At the r2SCAN level, La3Ni6Ga2 (Im-3m) shows an energy above the convex hull of 55 meV/atom, a cohesive energy of 4.52 eV per atom, a DOS at the Fermi level of 0.64 per eV per atom, a γ_band of 16.7 mJ/(mol K²) and a ρ_calc of 8.06 g cm⁻³. At the PBEsol+DMFT level, VWSi2C4 (P3m1) shows a linear specific heat coefficient γ of 6.448 mJ/(mol K²). According to r2SCAN, FePd6Au3 (P21/m) has an energy above the convex hull of 6 meV/atom, a cohesive energy of 4.08 eV per atom, a DOS at the Fermi level of 0.54 per eV per atom, a γ_band of 12.8 mJ/(mol K²), a ρ_calc of 13.77 g cm⁻³ and a DFT+SOC formation energy of -0.130 eV per atom. According to r2SCAN, Ta2FeCoRh2Zn2 (P-4m2) has an energy above the convex hull of 67 meV/atom, a cohesive energy of 5.24 eV per atom, a DOS at the Fermi level of 0.41 per eV per atom, a γ_band of 7.68 mJ/(mol K²), a ρ_calc of 12.19 g cm⁻³ and a DFT+SOC formation energy of -0.355 eV per atom. At the PBEsol+DMFT level, GdPd3B (Pm-3m) shows a linear specific heat coefficient γ of 6.480 mJ/(mol K²). According to r2SCAN, the Pd5Al3-based alloy with site fractions of 2/20 Co on the Pd sublattice and 1/12 Sn on the Al sublattice has a volume change on formation from the elements of -7.21 %, a heat of formation of -0.756 eV/atom and an energy relative to the lowest-energy decomposition products of 0.044 eV/atom. At the r2SCAN level, ScZn3 (Cmcm) shows an energy above the convex hull of 5 meV/atom, a cohesive energy of 2.46 eV per atom, a DOS at the Fermi level of 0.41 per eV per atom, a γ_band of 3.88 mJ/(mol K²) and a ρ_calc of 6.18 g cm⁻³. At the r2SCAN level, Hf6Fe5Ga (Immm) shows an energy above the convex hull of 104 meV/atom, a cohesive energy of 5.53 eV per atom, a DOS at the Fermi level of 0.45 per eV per atom, a γ_band of 12.6 mJ/(mol K²), a ρ_calc of 12.22 g cm⁻³ and a DFT+SOC formation energy of -0.185 eV per atom. At the r2SCAN+U level, K2MnO4 (Pnma) shows a S_vib at 50 K of 25.2 J/(mol K), a S_vib at 100 K of 72.8 J/(mol K), a S_vib at 200 K of 145.6 J/(mol K), a S_vib at 298 K of 198.1 J/(mol K), a S_vib at 600 K of 303.8 J/(mol K) and a S_vib at 1000 K of 388.5 J/(mol K). According to r2SCAN+rVV10, BaNi (R-3m) has an energy above the convex hull of 39 meV/atom, a cohesive energy of 3.53 eV per atom, a DOS at the Fermi level of 0.67 per eV per atom, a γ_band of 3.16 mJ/(mol K²) and a ρ_calc of 5.10 g cm⁻³. According to r2SCAN, SrIrGe3 (I4mm) has an energy above the convex hull of 0.0 meV/atom, a cohesive energy of 4.69 eV per atom, a DOS at the Fermi level of 0.32 per eV per atom, a γ_band of 3.75 mJ/(mol K²), a ρ_calc of 8.16 g cm⁻³ and a DFT+SOC formation energy of -0.570 eV per atom. At the r2SCAN+rVV10 level, La4Sb2PTe (P2/m) shows an energy above the convex hull of 44 meV/atom, a cohesive energy of 5.25 eV per atom, a DOS at the Fermi level of 0.28 per eV per atom, a γ_band of 5.36 mJ/(mol K²), a ρ_calc of 6.09 g cm⁻³ and a DFT+SOC formation energy of -1.684 eV per atom. According to PBEsol+DMFT, SnV2S5Te (P3m1) has a linear specific heat coefficient γ of 41.868 mJ/(mol K²). According to r2SCAN, V2WPd (Cmmm) has an energy above the convex hull of 66 meV/atom, a cohesive energy of 5.47 eV per atom, a DOS at the Fermi level of 0.83 per eV per atom, a γ_band of 7.80 mJ/(mol K²), a ρ_calc of 11.24 g cm⁻³ and a DFT+SOC formation energy of -0.107 eV per atom. At the PET-OMat, harmonic, on a structure that the potential relaxed and DFT didn't level, NiPtGeO5 (P-1) shows an upper edge divided by lower edge of the lowest-frequency gap in the phonon spectrum computed with a machine-learning force field (1 without a gap) of 1.05, a vibrational zero-point energy calculated with a machine learning force field of 70.9 meV/atom and a vibrational entropy at 298 K by a learned potential of 143.2 J/(mol K). At the r2SCAN level, Nb2AlB6 (P6/mmm) shows an energy above the convex hull of 64 meV/atom, a cohesive energy of 6.45 eV per atom, a DOS at the Fermi level of 0.23 per eV per atom, a γ_band of 4.95 mJ/(mol K²) and a ρ_calc of 5.73 g cm⁻³. At the r2SCAN level, MgRhAu2 (I4/mmm) shows an energy above the convex hull of 101 meV/atom, a cohesive energy of 3.78 eV per atom, a DOS at the Fermi level of 0.71 per eV per atom, a γ_band of 6.68 mJ/(mol K²), a ρ_calc of 13.28 g cm⁻³ and a DFT+SOC formation energy of -0.297 eV per atom. According to r2SCAN, Hf2Ni7 (C2/m) has an energy above the convex hull of 16 meV/atom, a cohesive energy of 5.46 eV per atom, a DOS at the Fermi level of 0.79 per eV per atom, a γ_band of 16.65 mJ/(mol K²), a ρ_calc of 11.4 g cm⁻³ and a DFT+SOC formation energy of -0.432 eV per atom. In the lab, it shows a formation enthalpy of -396.9 kJ/mol (298 K, direct synthesis calorimetry). According to PBEsol+DMFT, LaPdIn2 (001) (Cmcm) (film 7.5 angstroms in thickness) has a linear specific heat coefficient γ of 7.880 mJ/(mol K²). According to r2SCAN, AgAlGeO4 (I-4) has a S_vib at 50 K of 18.9 J/(mol K), a S_vib at 100 K of 50.4 J/(mol K), a S_vib at 200 K of 106.4 J/(mol K), a S_vib at 298 K of 151.9 J/(mol K), a S_vib at 600 K of 252.7 J/(mol K) and a S_vib at 1000 K of 336.0 J/(mol K). According to r2SCAN, CaAl4O7 (C2/c) has a S_vib at 50 K of 7 J/(mol K), a S_vib at 100 K of 35 J/(mol K), a S_vib at 200 K of 108 J/(mol K), a S_vib at 298 K of 176 J/(mol K), a S_vib at 600 K of 341 J/(mol K) and a S_vib at 1000 K of 482 J/(mol K). Experiment gives CaAl4O7 (C2/c) a standard entropy of 177.82 J/(mol K) (298 K). At the r2SCAN level, Gd10Si8O3 (P6/mmm) shows an energy above the convex hull of 86 meV/atom, a cohesive energy of 5.55 eV per atom, a DOS at the Fermi level of 0.28 per eV per atom, a γ_band of 13.7 mJ/(mol K²) and a ρ_calc of 7.21 g cm⁻³. At the r2SCAN level, Sr2Pt8P (Amm2) shows an energy above the convex hull of 0.0 meV/atom, a cohesive energy of 5.56 eV per atom, a DOS at the Fermi level of 0.40 per eV per atom, a γ_band of 10.4 mJ/(mol K²), a ρ_calc of 14.33 g cm⁻³ and a DFT+SOC formation energy of -0.752 eV per atom. According to r2SCAN, RhTe2 (Pa-3) has an energy above the convex hull of 37 meV/atom, a cohesive energy of 3.76 eV per atom, a DOS at the Fermi level of 0.66 per eV per atom, a γ_band of 4.65 mJ/(mol K²), a ρ_calc of 8.66 g cm⁻³ and a DFT+SOC formation energy of -0.421 eV per atom. In experiments on it, the density is 8.84 g/cm³ (pyrite, polycrystal). At the r2SCAN level, MgPt12B4 (Im-3) shows an energy above the convex hull of 83 meV/atom, a cohesive energy of 5.86 eV per atom, a DOS at the Fermi level of 0.42 per eV per atom, a γ_band of 17.0 mJ/(mol K²), a ρ_calc of 16.71 g cm⁻³ and a DFT+SOC formation energy of -0.252 eV per atom. According to r2SCAN+U+rVV10, PuTiI4 (C2/m) has an energy above the convex hull of 53 meV/atom, a DOS at the Fermi level of 0.41 per eV per atom, a γ_band of 5.76 mJ/(mol K²), a ρ_calc of 5.87 g cm⁻³ and a DFT+SOC formation energy of -1.119 eV per atom. According to r2SCAN, CaScHfPt2 (I-4m2) has an energy above the convex hull of 51 meV/atom, a cohesive energy of 5.77 eV per atom, a DOS at the Fermi level of 0.75 per eV per atom, a γ_band of 8.90 mJ/(mol K²), a ρ_calc of 9.65 g cm⁻³ and a DFT+SOC formation energy of -1.005 eV per atom. At the PBEsol+DMFT level, RuCo2Ni2Al5 (R3m) shows a linear specific heat coefficient γ of 32.61 mJ/(mol K²). At the r2SCAN level, LaPtAl6 (P4/mmm) shows an energy above the convex hull of 0.0 meV/atom, a cohesive energy of 4.55 eV per atom, a DOS at the Fermi level of 0.22 per eV per atom, a γ_band of 4.16 mJ/(mol K²), a ρ_calc of 5.27 g cm⁻³ and a DFT+SOC formation energy of -0.656 eV per atom. According to PBEsol+DMFT, Ru5CoNi2 (I4/mmm) (at p = 8 GPa) has a linear specific heat coefficient γ of 56.216 mJ/(mol K²). According to r2SCAN, K4Be3O5 (C2/c) has a S_vib at 50 K of 26 J/(mol K), a S_vib at 100 K of 84 J/(mol K), a S_vib at 200 K of 187 J/(mol K), a S_vib at 298 K of 266 J/(mol K), a S_vib at 600 K of 439 J/(mol K) and a S_vib at 1000 K of 582 J/(mol K). At the r2SCAN+rVV10 level, amorphous As26Si23Te51 (remark: a learned potential made the glass) shows a vibrational entropy at 300 K of 4.90 k_B per atom and a zero-point energy (ZPE) of 29.7 meV/atom.